DFT results

compound  symmetry  system  theory  remark  result  measured
Co8Mn3Si5  No. 221  -  r²SCAN  -  modulus of rigidity 128 GPa; elastic modulus 325 GPa; Poisson's ratio σ 0.27; mass per unit volume 7.46 g/cm³; bulk modulus of elasticity 238 GPa; universal anisotropy factor AU 0.46  -
BiBr3  No. 12  +0.5% biaxial strain in the (001) plane  r²SCAN+rVV10  -  frequency of the lowest Γ-point optical mode (negative values denote imaginary frequencies) 34.39 cm-1  -
TlNdP2S7  P21/c  -  r²SCAN+rVV10 shifted to the HSE06 gap  -  n∞ 2.40; ε∞ 5.76; index of refraction at 589 nm 2.52; double refraction at long wavelengths 0.061; refractive-index anisotropy at 589 nm 0.077; V-number 15  -
SbN2F5  No. 71  -  r²SCAN+rVV10  -  electron effective mass me* along the a direction 0.81 m_0; effective mass of electrons along the crystallographic c axis 1.7 m_0; conduction-band effective mass along b 2.3 m_0  -
a-Ta27.3Ge1.4O71.2  -  -  r²SCAN+rVV10  a learned potential made the glass  minimum thermal conductivity κ_min at 300 K from the Cahill model 0.74 W/mK; Cahill–Pohl κ_min in the high-temperature limit 0.79 W/mK; longitudinal acoustic velocity 3.86 km s⁻¹; transverse sound velocity vt 2.25 km s⁻¹  -
BeGdRbSe3  No. 63  -  r²SCAN+rVV10 shifted to the HSE06 gap  -  refractive index at 589 nm for light polarized along a 2.45; index of refraction for b-polarized light (589 nm) 2.28; index of refraction for c-polarized light (589 nm) 2.44  -
RbH3N4O12  No. 146  -  r²SCAN+rVV10  -  mass per unit volume 2.16 g/cm³; ΔE vs. competing phases 18 meV per atom; cohesive energy 3.70 eV atom⁻¹  -
Lu2Cs2Sb2S  No. 139  -  r²SCAN+rVV10  -  electric field gradient Vzz at S -0.32 ×10²¹ V/m²; S-site field-gradient asymmetry parameter 0.00; S quadrupolar coupling magnitude 0.534 MHz; highest zero-field quadrupole resonance frequency of the S nuclei 0.267 MHz  -
cubic ZrCaO3  No. 221  -  PBE0  -  mean atomic volume 13.8 Å³/atom  volume = 12.99 Å³/atom (diffraction)
NaSrSb  F-43m  -  optB88-vdW  without LO-TO splitting  top zone-centre optical mode 147 cm-1  -
Heusler AlTiCo2  No. 225  -  PBE+D3  -  spin magnetic moment μS on the cobalt atom 0.60 μ_B  ordered moment = 0.35 μB (for Co)
AgScSrS3  No. 63  -  MS0  -  mean atomic volume 21.6 Å³/atom  -